Calculated properties

At the DFT (LDA) level, ReCo$_3$ in P6$_3$/mmc (on the lattice of ReIr3) shows a total magnetic moment per atom of 0.4 μ_B/atom. Experiment gives GdNbO4 (C2/c) a band gap of 4.93 eV (monoclinic fergusonite, powder, UV-vis diffuse reflectance). At the DFT-HSE06 level, monoclinic gadolinium niobate shows a calculated band gap E$_g$ of 5.1 eV. According to r²SCAN+U, NaNi$_2$O$_4$ in Pc has a calculated minimum direct energy gap of 0.67 eV. At the DFT-PBEsol level, ZnSnAsP in I2$_1$2$_1$2$_1$ shows a calculated band gap E$_g$ of 0.3 eV. At the DFT-r2SCAN level, SrNi$_2$In in R3m shows a resistivity × MFP, worst axis of 37.6 ×10⁻¹⁶ Ω m² and a spin polarization P of the electric current of 66 %. According to r²SCAN+rVV10, VMoS$_4$F in R3m has a volume per atom of 17 Å^3/atom. According to HSE06 + SOC, the interface of Si$_{0.59375}$Ge$_{0.40625}$ with Si, coherently strained to (001)-oriented Si has a CBM of the second layer relative to the first layer of -0.137 eV, a VBM of the first layer relative to the second layer of 0.429 eV, a calculated energy gap of the first layer of 0.831 eV and a calculated energy gap of the second layer of 1.123 eV. At the PBEsol + SOC level, Ta$_2$PdS$_6$ in C2/m shows an energy below which phonons contribute half of the electrical resistivity at 77 K of 9.5 meV. According to DFT-r2SCAN, KSrBO$_3$ in P6$_3$/mmc has a m$_e$* (DOS) of 0.54 m_e, a conduction band effective density of states N$_c$ at 300 K of 1e+19 cm⁻³, a CB1–CB2 separation of 2.36 eV, an effective hole mass of 2.1 m_e, a valence band DOS mass of 3.0 m_e and a valence band effective density of states N$_v$ at 300 K of 1.3e+20 cm⁻³. According to r²SCAN+U, BaNi$_2$(AsO$_4$)$_2$ in R-3 (at 600 K) has a cubic force at classical thermal amplitudes (% of harmonic) of 22, a Γ$_{4ph}$ as a percentage of Γ$_{total}$ for heat-carrying phonons of 15 and a 100 × κ$_C$/(κ$_P$ + κ$_C$) of 21. According to DFT-r2SCAN, CaTa$_4$Se$_8$ in R-3m has a Ca-site V$_{zz}$ of -1.21 ×10²¹ V/m², a quadrupole asymmetry parameter for calcium of 0.00, a Ca quadrupolar coupling magnitude of 1.19 MHz and a highest nuclear quadrupole resonance frequency of calcium of 0.255 MHz. At the PET-OMat-S (machine-learned potential) level, InGa$_3$P$_2$Sb$_2$ in Pm shows a volume per atom of 27 Å^3/atom. According to r²SCAN+rVV10, SrSnOSe in Pnma has an elastic constant C$_{44}$ of 18.1 GPa, an elastic constant C$_{55}$ of 25.8 GPa and an elastic constant C$_{66}$ of 17.6 GPa. According to DFT-r2SCAN, Cu6AlSn in Pmm2 has a copper 3d density of states at the Fermi energy per eV per copper atom of 0.097, an aluminum 3p density of states at the Fermi energy per eV per aluminum atom of 0.43, a tin 5s density of states at the Fermi energy per eV per tin atom of 0.082 and a tin 5p density of states at the Fermi energy per eV per tin atom of 0.42. According to r²SCAN shifted to the HSE06 gap, Ca$_2$MnTcN$_4$ in Pmmn has a refractive index at 589 nm for light polarized along a of 2.68, an index of refraction for b-polarized light (589 nm) of 3.76 and a refractive index n$_c$ at 589 nm of 3.32. According to DFT-r2SCAN, Mn$_2$AlGe in I4/mmm has a largest atomic magnetic moment of 3.23 μB, a spontaneous magnetization of 0.00 T, an unsigned degree of spin polarisation at E$_F$ of 0.00 % and an energy change from FM to the most stable non-FM ordering of -111 meV per magnetic atom. According to DFT-r2SCAN, silver aluminium sulfide (AgAlS$_2$) in R3m has a first-neighbor distance r(Al–S) of 2.38 Å and a first-neighbor distance r(Ag–S) of 2.41 Å. At the r²SCAN+rVV10 level, melt-quenched amorphous Si$_{0.79}$Sr$_{0.16}$Mg$_{0.05}$O$_{0.648}$N$_{0.761}$ (remark: a learned potential made the glass; this method failed its lab check; its conductivities tend to be low) shows a thermal conductivity at 600 K from Allen-Feldman theory of 1.17 W m-1 K-1. According to DFT-r2SCAN, Ba$_5$Zn$_2$(BO$_3$)$_4$F$_2$ in C2/c has a bulk modulus B$_0$ of 70 GPa. At the r²SCAN+rVV10 level, SrLa2Te4 in I-42d shows an electron band mass of 0.61 m_e. According to r²SCAN+rVV10, Ba2MgSb2 in Ibam has a hole effective mass along c of 0.31 m_e, a hole effective mass along b of 0.49 m_e and an a-axis hole effective mass of 1.0 m_e. According to DFT-HSE06, Ga4AlInN6 in Cmmm (-1.6% uniaxial strain along [001]) has a lowest Γ-point phonon frequency excluding acoustic modes (imaginary reported as negative) of 82.41 cm^-1. At the r²SCAN+U level, LiPuBr5 in C2/c shows a Li-site V$_{zz}$ of -0.029 ×10²¹ V/m², a quadrupole asymmetry parameter for lithium of 0.44, a Li quadrupolar coupling magnitude of 0.028 MHz and a highest nuclear quadrupole resonance frequency of lithium of 0.014 MHz. At the DFT-r2SCAN level, PtZnSi in Pnma shows a hyperbolic bandwidth of 0.00 eV and a ⟨ε$_2$^inter⟩ (800–2500 nm) of 41. At the r²SCAN + SOC level, holes in Sr2LaTaO6 in P21/c (remark: The holes are so heavy that they may hop rather than move in bands, which the calculation assumes) shows a thermoelectric power at 300 K and a carrier density of 1e+18 cm⁻³ of 778 μV/K, a thermoelectric power at 300 K and a carrier density of 1e+19 cm⁻³ of 580 μV/K, a thermoelectric power at 300 K and a carrier density of 1e+20 cm⁻³ of 382 μV/K and a thermoelectric power at 300 K and a carrier density of 1e+21 cm⁻³ of 185 μV/K. At the evGW0@PBEsol level, Mg$_3$SnSi$_2$O$_8$ in C2/m (-1% biaxial strain in the (100) plane) shows a calculated band gap E$_g$ of 3.9 eV. According to r²SCAN+rVV10, the (111) facet of bismuth tetroxide (BiO$_2$) in C2/c (remark: may be polar) has a surface formation energy of 1.1 J/m^2. At the DFT-r2SCAN level, Ta2Ni3Ga in P63/mmc shows a modulus of elasticity in shear of 95.1 GPa, an elastic modulus of 249 GPa, a Poisson's ratio σ of 0.31, a ρ$_{calc}$ of 12.7 g/cc, a B of 219 GPa and a universal elastic anisotropy index of 0.03. At the DFT-r2SCAN level, NaNiIO$_6$ in P312 shows an electron Fröhlich parameter α$_e$ of 2.99, a binding energy of the electron polaron of 168 meV, an electron polaron effective mass of 7.1 m_e, a hole Fröhlich coupling constant of 3.37, a binding energy E$_{pol}$ of a hole polaron of 190 meV and a hole-polaron mass m$_{pol}$ of 10 m_e. According to r²SCAN+rVV10, KNaGa$_2$Sb$_8$ in Pmn2$_1$ has a calculated band gap E$_g$ of 0.5 eV. According to DFT-r2SCAN, EuMgAg$_5$ in I-4m2 has a ΔH$_f$ of -0.2 eV per atom. According to DFT-PBEsol, BaCaSe$_2$O$_6$ in R-3 (remark: without LO-TO splitting) has a maximum zone-center phonon frequency (no LO-TO splitting) of 769 cm^-1.